First-principles data

compound	space group	system	experimental value	theory	remark	result
La3IrAu2	C2/m	-	-	DFT (r2SCAN)	-	unscreened Drude plasma frequency ħω_p 3.38 eV; lowest bare plasma energy over all polarisations 3.31 eV; ħω of the lowest plasmon 2.46 eV; energy width of the transparent range above the plasmon 0.00 eV; negative of the ratio of the real to the imaginary part of the permittivity at 633 nm 1.3; α<sub>s</sub> (opaque sample) 39 %
La<sub>3</sub>Pt<sub>2</sub>Cu<sub>2</sub>Si<sub>4</sub>	Immm	-	-	DFT (r2SCAN)	-	density of states at the Fermi level 0.64 per eV per atom
LaNiAgGa<sub>2</sub>	P4/nmm	-	-	DFT (r2SCAN)	metallic, and in good metals electrons carry most of the heat	B/G 3.08; longitudinal sound velocity v<sub>L</sub> 4.16 km s⁻¹; shear wave velocity 1.98 km s⁻¹; average sound velocity 2.23 km s⁻¹; Debye temperature (Θ<sub>D</sub>) 248 K; lower limit of lattice thermal conductivity 0.63 W/(m·K)
ThPI	R-3m	-	-	DFT (r2SCAN)	-	mean atomic volume 35.9 Å³ per atom
MgAs<sub>2</sub>O<sub>6</sub>	P-31m	at 600 kelvin	-	DFT (r2SCAN)	-	50% quantile of the κ<sub>L</sub>-weighted phonon frequency distribution for a 100 nm grain size 141 1/cm; 90% quantile of the κ<sub>L</sub>-weighted phonon frequency distribution for a 100 nm grain size 403 1/cm
RbNaMg2As2	P4mm	-	-	SG4	-	bulk modulus B 23 GPa
AgSiF₆	P1̄	600 K	-	DFT (r2SCAN)	-	median phonon group velocity (heat-carrying modes, κ<sub>max</sub> direction) 2.2 km s⁻¹; median τ<sub>ph</sub> (heat carriers, highest-κ direction) 1.7 ps
Sc<sub>2</sub>TaRh<sub>5</sub>B<sub>2</sub>	P4/mbm	-	-	DFT (r2SCAN)	-	Sc 3d partial density of states at the Fermi level per eV per Sc atom 0.24; Ta 5d partial density of states at the Fermi level per eV per Ta atom 0.30; Rh 4d partial density of states at the Fermi level per eV per Rh atom 0.32; B 2p partial density of states at the Fermi level per eV per B atom 0.15
BaSr2S3	P-3m1	at 300 K	-	r2SCAN+rVV10	-	50% quantile of the κ<sub>L</sub>-weighted phonon frequency distribution 51 1/cm; 90% quantile of the κ<sub>L</sub>-weighted phonon frequency distribution 122 1/cm
Sc5MgZn3	P63/mcm	-	-	DFT (r2SCAN)	-	free-carrier plasma frequency 2.30 eV; √⟨v_F²⟩ 2.05 ×10⁵ m/s; λ × ρ<sub>0</sub> 20.7 ×10⁻¹⁶ Ω m²; minimum plasma energy ħω_p 2.14 eV; largest principal plasma frequency 2.58 eV; product of resistivity and electron mean free path along the most favourable axis 17.2 ×10⁻¹⁶ Ω m²
KNa2P3O9	P-1	Tb on Na's site, site 2i at 0.23 0.93 0.83	-	DD-RSH-CAM	further charges may be stable; 4f levels left out	(1+/2+) thermodynamic transition level above the valence band edge 7.62 eV; (1+/2+) thermodynamic transition level below the conduction band edge 2.75 eV
BaS<sub>3</sub>	P-42<sub>1</sub>m	-	BaS3 (P21212): volume = 24.16 Å³/atom (diffraction)	DFT (r2SCAN)	-	mean atomic volume 25.2 Å³ per atom
Sr<sub>2</sub>LaIrO<sub>6</sub>	R-3	-	-	DFT (r2SCAN)	-	spontaneous magnetization 0.16 T; spin polarization ratio at the Fermi level -100 %
SrPtSi<sub>2</sub>	R-3m	-	-	DFT (r2SCAN)	-	⟨V<sub>Bader</sub>⟩(Sr) 19.2 Å³; ⟨V<sub>Bader</sub>⟩(Pt) 26.4 Å³; ⟨V<sub>Bader</sub>⟩(Si) 18.6 Å³
Pb<sub>2</sub>Mg<sub>2</sub>SeTe<sub>3</sub>	P-4m2	-	-	hybrid DFT (HSE06)	-	formation energy -0.69 eV atom⁻¹
Rb<sub>3</sub>PbF<sub>7</sub>	Cm	-	-	DFT (r2SCAN)	-	per-atom electron population of the occupied F(2p) states 5.7; occupied F 2p band center relative to the valence band maximum -1.41 eV